DFT results

MgBeGeSiN4 [Pc, No. 7]; r2SCAN meta-GGA; shear modulus: 125 GPa; Young's modulus: 308 GPa
Ca3RhGa3Ge2 [P-62m]; r2SCAN meta-GGA; shear modulus: 41.0 GPa; Young's modulus: 103 GPa; Poisson ratio: 0.26; density: 5.32 g/cm³; hydrostatic bulk modulus: 69.5 GPa; universal anisotropy index: 0.54
Y4Zn5Ge6 [Cmc21, No. 36]; r2SCAN meta-GGA; shear modulus: 57.4 GPa; Young's modulus: 140 GPa; Poisson ratio: 0.22; density: 6.23 g/cm³; hydrostatic bulk modulus: 82.5 GPa; universal anisotropy index: 0.12
InGaBi2 [I-42d, No. 122]; DFT (PBEsol); shear modulus: 17 GPa; Young's modulus: 44 GPa
Mn3AuN [Pm-3m]; r2SCAN meta-GGA; shear modulus: 91.5 GPa; Young's modulus: 229 GPa; Poisson ratio: 0.25; density: 9.63 g/cm³; hydrostatic bulk modulus: 152 GPa; universal anisotropy index: 0.00
Sn2Se3S [P-1, No. 2]; r²SCAN+rVV10; shear modulus: 19.0 GPa; Young's modulus: 47.5 GPa; Poisson ratio: 0.25; density: 5.39 g/cm³; hydrostatic bulk modulus: 23.1 GPa; universal anisotropy index: 5.8
HfNiGe [F-43m]; r²SCAN+rVV10; shear modulus: 95 GPa; Young's modulus: 238 GPa
LuCuO2 [R-3m, No. 166]; r²SCAN+rVV10; shear modulus: 39 GPa; Young's modulus: 107 GPa
antimony arsenide [P63mc, No. 186]; r²SCAN+D4; shear modulus: 16 GPa; Young's modulus: 41 GPa
HgZnTe2 [P-4m2]; r²SCAN+rVV10; shear modulus: 17.9 GPa; Young's modulus: 47.6 GPa; Poisson ratio: 0.33; density: 6.93 g/cm³; hydrostatic bulk modulus: 47.6 GPa; universal anisotropy index: 0.84
Sc2Rh4InAl [P4/mmm, No. 123]; r2SCAN meta-GGA; shear modulus: 87.6 GPa; Young's modulus: 225 GPa; Poisson ratio: 0.28; density: 8.58 g/cm³; hydrostatic bulk modulus: 172 GPa; universal anisotropy index: 0.02
Au4InSn2Sb [I4/mmm, No. 139]; r2SCAN meta-GGA; shear modulus: 13.2 GPa; Young's modulus: 37.7 GPa; Poisson ratio: 0.42; density: 11.4 g/cm³; hydrostatic bulk modulus: 83.2 GPa; universal anisotropy index: 27
CoPtSi [F-43m, No. 216]; r2SCAN meta-GGA; shear modulus: 81 GPa; Young's modulus: 209 GPa
TlWSbO6 [Ima2, No. 46]; r²SCAN+rVV10; shear modulus: 73 GPa; Young's modulus: 179 GPa
RaAl3 [Cmcm, No. 63], spin-paired calculation; r2SCAN meta-GGA; shear modulus: 31 GPa; Young's modulus: 75.5 GPa
samarium oxide [P-3m1, No. 164]; r2SCAN meta-GGA; shear modulus: 50.6 GPa; Young's modulus: 136 GPa; Poisson ratio: 0.34; density: 7.89 g/cm³; hydrostatic bulk modulus: 138 GPa; universal anisotropy index: 3.6; vs measured: Sm2O3 (C2/m): shear modulus = 54.8 GPa (polycrystal, room-temperature moduli extrapolated linearly to zero porosity), bulk modulus = 125 GPa (polycrystal, fit of published Young's and shear moduli to zero porosity and 0 degC); Sm2O3 (phase not stated): Young's modulus = 177 GPa (ceramic, 99% dense, 99.9% pure), Poisson's ratio = 0.32 (293 K), density = 7.6 g/cm³